Simulation summary

r2SCAN gives orthorhombic Ba2SiO4 in #62 a CV at 50 K of 39.2 J/(mol K), a CV at 100 K of 77.0 J/(mol K), a CV at 200 K of 113.4 J/(mol K), a CV at 298 K of 133.7 J/(mol K), a CV at 600 K of 159.6 J/(mol K) and a CV at 1000 K of 168.7 J/(mol K). When Ba2SiO4 (Pnma) is measured, the heat capacity is 134.9 J/(mol K) (298 K).
r2SCAN gives MgIrSn in P4/nmm an E above hull of 17 meV atom⁻¹, a cohesive energy Ec of 4.42 eV per atom, a density of states at the Fermi level of 0.39 per eV per atom, a bare electronic specific heat coefficient γ of 2.73 mJ/(mol K²), a ρ_calc of 9.50 g/cm^3 and a spin-orbit-corrected formation energy per atom of -0.371 eV per atom.
r2SCAN predicts that BaLaB2O6 in #15 has a phonon entropy at 50 K of 29 J/(mol K), a phonon entropy at 100 K of 81 J/(mol K), a phonon entropy at 200 K of 169 J/(mol K), a phonon entropy at 298 K of 234 J/(mol K), a phonon entropy at 600 K of 374 J/(mol K) and a phonon entropy at 1000 K of 491 J/(mol K).
r2SCAN+rVV10 gives TlGdSe2 in R-3m a phonon entropy at 50 K of 38.8 J/(mol K), a phonon entropy at 100 K of 87.2 J/(mol K), a phonon entropy at 200 K of 149.2 J/(mol K), a phonon entropy at 298 K of 187.6 J/(mol K), a phonon entropy at 600 K of 256.4 J/(mol K) and a phonon entropy at 1000 K of 307.2 J/(mol K).
r2SCAN predicts that InPt4La in #65 has an E above hull of 0.0 meV atom⁻¹, a cohesive energy Ec of 5.74 eV per atom, a density of states at the Fermi level of 0.32 per eV per atom, a bare electronic specific heat coefficient γ of 4.50 mJ/(mol K²), a ρ_calc of 14.63 g/cm^3 and a spin-orbit-corrected formation energy per atom of -0.863 eV per atom.
r2SCAN gives Cs3AuGe4 in Pmmn a phonon entropy at 50 K of 103.2 J/(mol K), a phonon entropy at 100 K of 202.4 J/(mol K), a phonon entropy at 200 K of 325.6 J/(mol K), a phonon entropy at 298 K of 402.4 J/(mol K), a phonon entropy at 600 K of 539.2 J/(mol K) and a phonon entropy at 1000 K of 640.8 J/(mol K).
r2SCAN+rVV10 predicts that K4P3 in #63 has an E above hull of 6 meV atom⁻¹, a cohesive energy Ec of 2.57 eV per atom, a density of states at the Fermi level of 0.29 per eV per atom, a bare electronic specific heat coefficient γ of 4.76 mJ/(mol K²) and a ρ_calc of 2.02 g/cm^3.
PBEsol+DMFT gives Cr2MoVN4 in P-6m2 a Sommerfeld parameter γ of 15.160 mJ/(mol K²).
r2SCAN gives RuNiFeV in #47 an E above hull of 54 meV atom⁻¹, a cohesive energy Ec of 5.23 eV per atom, a density of states at the Fermi level of 0.66 per eV per atom, a bare electronic specific heat coefficient γ of 6.24 mJ/(mol K²) and a ρ_calc of 9.01 g/cm^3.
PBEsol+DMFT gives Ti2Se3 in #11 a Sommerfeld parameter γ of 6.015 mJ/(mol K²).
r2SCAN+rVV10 gives Ce3PbK3S8 in #166 an E above hull of 59 meV atom⁻¹, a cohesive energy Ec of 4.68 eV per atom, a density of states at the Fermi level of 0.97 per eV per atom, a bare electronic specific heat coefficient γ of 34.4 mJ/(mol K²), a ρ_calc of 3.88 g/cm^3 and a spin-orbit-corrected formation energy per atom of -1.767 eV per atom.
r2SCAN predicts that Ga2CoGd in #65 has an E above hull of 49 meV atom⁻¹, a cohesive energy Ec of 4.11 eV per atom, a density of states at the Fermi level of 0.56 per eV per atom, a bare electronic specific heat coefficient γ of 5.28 mJ/(mol K²) and a ρ_calc of 8.10 g/cm^3.
PBEsol+DMFT at 600 K with a fixed double counting predicts that AlV9Ti6 in #221 (double counting: fixed, bands: pbesol, kelvin: 600) has a spectral weight on magnetic ions normalised to the total at the poorer edge of the DMFT energy gap, assigned 0 if there is no gap or a broad band sets it of 0.00 % and an electronic heat capacity coefficient by DMFT of 136 mJ/(mol K²).
r2SCAN+U predicts that AgMn2SnCl8 in P2/m has an E above hull of 74 meV atom⁻¹, a density of states at the Fermi level of 0.06 per eV per atom, a bare electronic specific heat coefficient γ of 1.7 mJ/(mol K²), a ρ_calc of 3.53 g/cm^3 and a spin-orbit-corrected formation energy per atom of -1.228 eV per atom.
PBEsol+DMFT gives HfW2TiO8 in Cmmm (on the lattice of HfZr2TiO8) a Sommerfeld parameter γ of 15.95 mJ/(mol K²).
PBEsol+DMFT predicts that TaCo2 in Fd-3m (+0.75% biaxial strain in the (001) plane) has a Sommerfeld parameter γ of 17.832 mJ/(mol K²).
r2SCAN predicts that Ni3AuGe6 in R-3m has an E above hull of 37 meV atom⁻¹, a cohesive energy Ec of 4.19 eV per atom, a density of states at the Fermi level of 0.32 per eV per atom, a bare electronic specific heat coefficient γ of 7.6 mJ/(mol K²), a ρ_calc of 8.56 g/cm^3 and a spin-orbit-corrected formation energy per atom of -0.123 eV per atom.
r2SCAN+U gives FeMg2F6 in #136 a phonon entropy at 50 K of 8.1 J/(mol K), a phonon entropy at 100 K of 38.7 J/(mol K), a phonon entropy at 200 K of 117.9 J/(mol K), a phonon entropy at 298 K of 185.4 J/(mol K), a phonon entropy at 600 K of 326.7 J/(mol K) and a phonon entropy at 1000 K of 438.3 J/(mol K).
PET-OMAD-S (machine-learned potential) predicts that millerite (NiS) in R3m has a lowest zone-centre optic mode frequency (negative when imaginary) of 160.2 1/cm, a mean linear expansion coefficient α at 300 K of 10.28 10⁻⁶/K, a Grüneisen parameter at 300 K of 1.579, a heat capacity at 300 K under constant pressure of 45.06 J/(mol K) and an entropy (298.15 K) of 50.70 J/(mol K). In experiments on it, the linear thermal expansion coefficient is 14.5 10⁻⁶/K (295 K), the heat capacity is 11.26 cal/(mol K) (γ, 298 K) and the standard entropy is 53 J/(mol K) (trigonal, 298 K).
r2SCAN predicts that Sc6NiRu2 in Fmmm has an E above hull of 38 meV atom⁻¹, a cohesive energy Ec of 5.01 eV per atom, a density of states at the Fermi level of 0.38 per eV per atom, a bare electronic specific heat coefficient γ of 8.01 mJ/(mol K²) and a ρ_calc of 4.99 g/cm^3.
r2SCAN gives Sn4In2NiSc2 in #65 an E above hull of 12 meV atom⁻¹, a cohesive energy Ec of 3.77 eV per atom, a density of states at the Fermi level of 0.44 per eV per atom, a bare electronic specific heat coefficient γ of 9.27 mJ/(mol K²), a ρ_calc of 7.10 g/cm^3 and a spin-orbit-corrected formation energy per atom of -0.378 eV per atom.
PBEsol+DMFT gives AlPt2Ti(110) in #123 (4.0 Å thick) a Sommerfeld parameter γ of 10.736 mJ/(mol K²).
PET-OMAD-S (machine-learned potential) gives TaB4 in #194 a lowest zone-centre optic mode frequency (negative when imaginary) of 78.50 1/cm, a mean linear expansion coefficient α at 300 K of 5.732 10⁻⁶/K, a Grüneisen parameter at 300 K of 1.327, a heat capacity at 300 K under constant pressure of 78.10 J/(mol K) and an entropy (298.15 K) of 63.25 J/(mol K).
r2SCAN predicts that PtLaSr2O6 in #14 has a phonon entropy at 50 K of 24 J/(mol K), a phonon entropy at 100 K of 77 J/(mol K), a phonon entropy at 200 K of 176 J/(mol K), a phonon entropy at 298 K of 254 J/(mol K), a phonon entropy at 600 K of 412 J/(mol K) and a phonon entropy at 1000 K of 535 J/(mol K).